Computed values

crystal  space group  case  functional  remark  result  lab value
Rb2LiLaH6 (rubidium lithium lanthanum hydride)  Fm-3m  -  QSGW with the vertex  -  Eg (QSGW with vertex corrections) 4.23 eV; vertex-corrected QSGW direct band gap 4.82 eV  -
Ag3Cu3P2S8  P1  Cl_S defect, site 1a at 0.4 0.5 0.78  HSE  further charges may be stable  charge-state transition level (+1/-1) referenced to the VBM 1.14 eV; charge-state transition level (+1/-1) under the CBM 1.20 eV  -
hexagonal BN(0001) grown on BiOBr(001)  -  -  r2SCAN+rVV10 with HSE06 band edges  -  valence band offset Ev(BN) − Ev(BiOBr) 1.42 eV  -
intermetallic V7Al  Cmmm  -  r²SCAN  -  R(450 nm) 53 %; R(550 nm) 53 %; R(633 nm) 57 %; R(650 nm) 58 %  -
CuAg2Au8  C2/m  -  r²SCAN  -  optical absorption per unit volume of a small spherical particle in water between 400 and 700 nm 34 μm²/μm³; optical absorption per unit volume of a small spherical particle in water between 700 and 1350 nm 0.91 μm²/μm³  -
NiSiSe3  C2/m  at 600 K  r2SCAN+rVV10  -  phonon frequency below which 50% of the heat is carried for a grain size of 100 nm 70 cm-1; phonon frequency below which 90% of the heat is carried for a grain size of 100 nm 139 cm-1  -
W3B2C2  P6_3/mmc  -  r²SCAN  -  calculated electronic band gap 0.00 eV  -
NaAg3ZrTe4 (sodium silver zirconium telluride)  P-43m  -  r2SCAN+rVV10  -  me* (DOS) 3.5 mₑ; effective conduction band density of states (300 K) 1.7e+20 cm⁻³; energy offset of the second conduction band from the first 0.22 eV; hole mass 0.65 mₑ; hole density-of-states effective mass 1.5 mₑ; hole effective density of states (Nv) at 300 K 4.8e+19 cm⁻³  -
1T-titanium(IV) telluride  P-3m1  -1% biaxial strain in the (11-20) plane  r2SCAN+D3(BJ)  -  volume per atom 26.6 Å³/atom  unstrained TiTe2 (P-3m1): volume = 26.76 Å³/atom (diffraction)
BaMgGa2Si (barium magnesium gallium silicide)  Imm2  -  r²SCAN  -  ρλ product along the least favorable axis 58.2 ×10⁻¹⁶ Ω m²  -
BaCoRuO5  P42/mmc  -  r²SCAN  -  theoretical density 5.18 g/cm3; E_coh 5.05 eV atom⁻¹  -
intermetallic Ca2PdZn  P2_1/m  -  r²SCAN  -  second-order elastic constant C44 20.3 GPa; second-order elastic constant C55 19.0 GPa; second-order elastic constant C66 23.1 GPa; second-order elastic constant C15 3.1 GPa; second-order elastic constant C25 0.4 GPa; second-order elastic constant C35 -6.1 GPa  -